Computed values

When cubic ordered Hf0.75Ti0.25N (space group Pm-3m, no. 221) is calculated with DFT-r2SCAN, the enthalpy of formation is -1.88 eV per atom.
When orthorhombic Tb2Ni2In (space group Cmmm, no. 65) is calculated with DFT-r2SCAN, the nearest-neighbour Ni–Ni distance is 2.40 Å, the minimum Tb–Ni interatomic distance is 2.82 Å and the minimum Ni–In interatomic distance is 2.85 Å.
We ran DFT-r2SCAN on rhombohedral NbSb3(PO4)6 (space group R3, no. 146) and found that its minimum P–O interatomic distance is 1.49 Å, its minimum Nb–O interatomic distance is 1.95 Å and its minimum Sb–O interatomic distance is 1.96 Å.
We ran r²SCAN+D4 on orthorhombic K2MgH3F(100) surface (space group Immm, no. 71) (9.9 Å film) and found that its surface electron affinity χ is 0.52 eV.
When triclinic Yb3AgO6 (space group P-1, no. 2) is calculated with DFT-r2SCAN, the electron effective mass at 8° from the a axis is 18 m₀.
When cubic Zn6NiO8 (space group Fm-3m, no. 225) is calculated with r²SCAN+U, the V/N is 10.1 Å³ per atom.
We ran r²SCAN+U on triclinic BaDyFe4O7 (space group P1, no. 1) and found that its hole effective mass along a direction 7° from [111] is 3.0 m₀, its hole effective mass along a direction 12° from [1−11] is 3.5 m₀ and its hole effective mass along a direction 12° from [1−1−1] is 7.3 m₀.
We ran DFT-r2SCAN on cubic Ni2VGa(111) surface (space group Fm-3m, no. 225) (no spin) and found that its E_surf is 2.09 J m⁻².
We ran r²SCAN+rVV10 with HSE06 band edges on Fm-3m Co2MnGe(110) on Ibam SiSe2(010) (remark: this method failed a lab check: a barrier's change between two metals on one substrate) and found that its n-type Schottky barrier is 0.81 eV and its p-type Schottky barrier is 1.84 eV.
When the (010) surface of Ba2PtZn3 (space group Fmmm) (ending in half a plane of BaZn2 over BaPtZn) is calculated with DFT-r2SCAN, the outward relaxation of surface Zn atoms relative to the slab center is -0.11 Å and the outward relaxation of surface Ba atoms relative to the slab center is -0.16 Å.
When murdochite-type Mg6MnO8 is calculated with r²SCAN+U, the second-order elastic constant C11 is 283 GPa, the second-order elastic constant C12 is 86.5 GPa and the second-order elastic constant C44 is 127 GPa.
We ran r²SCAN+U on LiPuCl5 (space group C2/c) and found that its plutonium 6d occupation number per atom is 2.2, its plutonium 5f occupation number per atom is 4.8, its band center ε_5f − E_VBM of occupied Pu states is -1.60 eV, its chlorine 3p occupation number per atom is 5.4 and its band center ε_3p − E_VBM of occupied Cl states is -1.40 eV.
We ran DFT-PBEsol on tetragonal LiCo2GaSe4 (space group I-42m, no. 121) and found that its incompressibility is 54 GPa.
When triclinic Ru2Sn13 (space group P-1, no. 2) is calculated with DFT-r2SCAN, the mean Bader charge on ruthenium atoms is -0.78 e and the mean Bader charge on tin atoms is 0.12 e.
When tetragonal Mg2VRh5B2 (space group P4/mbm, no. 127) is calculated with DFT-r2SCAN, the electronic density of states at the Fermi level N(EF) is 0.27 per eV per atom.
We ran PBE0 on Si-site Hf paired with an interstitial Li atom in α-quartz silica (space group P3221, no. 154) (remark: the host may rearrange around Hf_Si–Li_i(-1)) and found that its (+/-) charge transition level above the VBM is 6.61 eV.
When W on Zn's site in Zn3WN4 (space group Pmn21) (site 4b at 0.25 0.33 0.5, in equilibrium with the phases into which the crystal would decompose) is calculated with r²SCAN with HSE06 band edges, the formation energy at the VBM for charge state 0 is 3.78 eV and the formation energy at the VBM for charge state -1 is 6.49 eV.
When L12 trinickel silicide (+1% biaxial strain in the (110) plane) is calculated with MS2, the DOS within ~0.2 eV of EF is 0.563 states/eV per atom, the Fermi velocity averaged over the Fermi surface is 1.661 10⁵ m/s, the energy relative to the unstrained structure is 3.099 meV atom⁻¹ and the mean biaxial stress (tension positive) is 4.627 GPa.
When orthorhombic CsBaCoF6 (space group Imma, no. 74) is calculated with r²SCAN+U, the effective hole mass along the crystallographic c axis is 14 m₀, the b-axis hole effective mass is 17 m₀ and the effective mass of holes in the a direction is 30 m₀.
When Ru2HfSi (space group Fm-3m) is calculated with r²SCAN + spin-orbit coupling (remark: The undoped crystal's own electrons and holes change the coefficient by 10 μV/K or more up to 10¹⁹ per cm³ at 600 K and up to 10¹⁹ at 900 K, and the second set's often at heavier doping and lower temperature too. Those values hang on the gap, and on giving electrons and holes the same relaxation time. HSE06 gives these bands a gap of 0.80 eV), the carrier concentration n = p in the undoped material at room temperature is 8.5e+16 per cm³, the carrier concentration n = p in the undoped material at 600 K is 4.4e+18 per cm³ and the carrier concentration n = p in the undoped material at 900 K is 2.2e+19 per cm³.
When monoclinic Ba3TeO6 (barium orthotellurate) (space group P21/c, no. 14) is calculated with DFT-r2SCAN, the electric field gradient Vzz at Te is -0.81 ×10²¹ V/m² and the EFG asymmetry parameter η at the Te site is 0.90.
When Tl2InUTe4 (space group P2/m) is calculated with r²SCAN+rVV10, the thallium 6s occupation number per atom is 1.9, the normalized first moment of the occupied Tl 6s projected density of states about EF is -5.29 eV, the thallium 6p occupation number per atom is 1.1, the indium 5s occupation number per atom is 1.3, the normalized first moment of the occupied In 5s projected density of states about EF is -5.37 eV and the indium 5p occupation number per atom is 1.6.
We ran DFT-r2SCAN on trigonal SrMgAg2Al2 (space group P-3m1, no. 164) and found that its enthalpy of formation is -0.24 eV per atom.
When SrNb6O16 (space group Amm2) is calculated with r²SCAN+rVV10, the enthalpy of formation is -3.01 eV per atom.
We ran DFT-HSE06 on a Cu vacancy in tetragonal CuGa2AsS2 (space group I-4m2, no. 119) and found that its acceptor ionization energy (0/-) is 0.07 eV and its (0/-) charge transition level below the CBM is 1.09 eV.
When Zn-site Al in rhombohedral ZnGaAsS (space group R3m, no. 160) (in the growth that favours it most) is calculated with r²SCAN with HSE06 band edges, the ΔHf (EF = E_VBM + Eg/2) is 0.40 eV.
We ran r²SCAN+DMFT at 600 K with a fixed double counting, paramagnetic on cubic Pd2TiTl (space group Fm-3m, no. 225) (double counting: fixed, bands: r2scan, kelvin: 600) and found that its paramagnetic DMFT band gap is 0.0 eV, its correlation-induced mass enhancement calculated with DMFT is 1.21, its DMFT Sommerfeld coefficient per mole of formula units is 8.6 mJ/(mol K²), its max. long-lived local moment mz (DMFT, PM phase) is 0.24 μB and its largest instantaneous local magnetic moment along one axis from DMFT is 1.58 μB.
When Fe2Rh3 (space group C2/m) is calculated with DFT-r2SCAN, the electric field gradient Vzz at Fe is -1.58 ×10²¹ V/m² and the EFG asymmetry parameter η at the Fe site is 0.53.
When triclinic YMnW2O8 (space group P1, no. 1) is calculated with r²SCAN+U, the shear modulus μ is 42.2 GPa, the E-modulus is 111 GPa, the Poisson ratio (ν) is 0.32, the D_calc is 7.05 g cm⁻³, the hydrostatic bulk modulus is 88.0 GPa and the universal anisotropic index is 2.0.
When MoSi2(001) [I4/mmm]/NbP(001) [I41md] is calculated with r²SCAN+rVV10, the minimum interfacial distance is 2.54 Å.
We ran Boltzmann equation in r²SCAN+U on orthorhombic Ac2Cu2O5 (space group Pbam, no. 55) (temperature: 300) and found that its mean fractional phonon linewidth ⟨Γ/ω⟩ at room temperature from r²SCAN+U is 3.3 % and its κC/(κP + κC) at room temperature (r2SCAN+U phonon BTE) is 12.96 %.
We ran CHGNet 0.3.0 (machine-learned potential) on cubic Ta3Sn (space group Pm-3n, no. 223) (+1% biaxial strain in the (110) plane) and found that its V/N is 19.0 Å³ per atom. Experimentally, unstrained Ta3Sn (Pm-3n) has a volume of 18.36 Å³/atom (diffraction).